1. Li4Ni3Sn3Nb2O16 (space group Cm): r2SCAN+U maximum sphere-projected spin moment 1.67 μ_B
2. AlB2-type chromium diboride, 300 K: r²SCAN (remark: metallic, and in good metals electrons carry most of the heat; the lattice part leaves out scattering by electrons, so may be too high) phonon thermal conductivity (κph) 82 W/(m·K), isotopically pure lattice thermal conductivity 91 W/(m·K), lattice thermal conductivity κL for 100 nm grains 28 W/(m·K), phonon thermal diffusivity Dph 25 mm²/s, CV/V 3.30 MJ/(m³ K), anharmonic phonon linewidth as a percentage of phonon frequency (weighted by heat capacity) 0.62 [experimental value: thermal conductivity 22.3 W/(m K) (AlB2 type)]
3. ScY3Te6 (space group R-3): r2SCAN+rVV10 average QTAIM atomic volume of Y 17.3 Å^3, average QTAIM atomic volume of Sc 11.7 Å^3, average QTAIM atomic volume of Te 47.0 Å^3
4. Ni3Sn (space group P63/mmc): LDA mean atomic volume 12.1 Å³ per atom [experimental value: volume 12.89 Å³/atom (diffraction)]
5. AlGa2BaGe (space group Imm2): r²SCAN reflectance (λ = 450 nm) 61 %, reflectance (λ = 550 nm) 60 %, reflectance (λ = 633 nm) 59 %, reflectance (λ = 650 nm) 59 %
6. C6H6AgClN4O4 (space group P-1): HSE06 calculated minimum direct band gap 4.86 eV, bandgap calculated with spin–orbit coupling (SOC) 4.73 eV
7. GaPt4Ni (space group Cmmm): r²SCAN formation enthalpy -0.36 eV/atom
8. La4Si2O7Se3 (space group I4_1/amd), vacancy on the selenium sublattice, Wyckoff site 4a, (x, y, z) = (0, 0.75, 0.12), atomic chemical potentials minimizing the defect formation energy: r2SCAN with HSE06 band edges (remark: further charges may be stable) formation energy in the +2 charge state with the Fermi level at the valence band maximum -2.20 eV, formation energy in the +1 charge state with the Fermi level at the valence band maximum -0.19 eV, formation energy in the 0 charge state with the Fermi level at the valence band maximum 2.61 eV
9. BeMgTe2 (space group Pna2_1): r2SCAN+rVV10 formation enthalpy -0.71 eV/atom
10. aluminum monoxycarbide (space group Pna2_1): r2SCAN shifted to the HSE06 gap refractive index along the a axis at 589 nm 2.22, real part of the refractive index for E ∥ b at 589 nm 2.22, nc(589 nm) 2.27 [experimental value: Al2CO (hexagonal, P63mc): refractive index 2.11 (at 589 nm, in the basal plane), refractive index 2.16 (at 589 nm, along c)]
11. (110)-oriented FeVTa2 surface (space group P4/mmm), 8.7 Å thick: r²SCAN net magnetic moment μ 0.48 Bohr magnetons per atom
12. potassium hexafluorotantalate (space group R-3m): EV93 electron effective mass 6.51 m0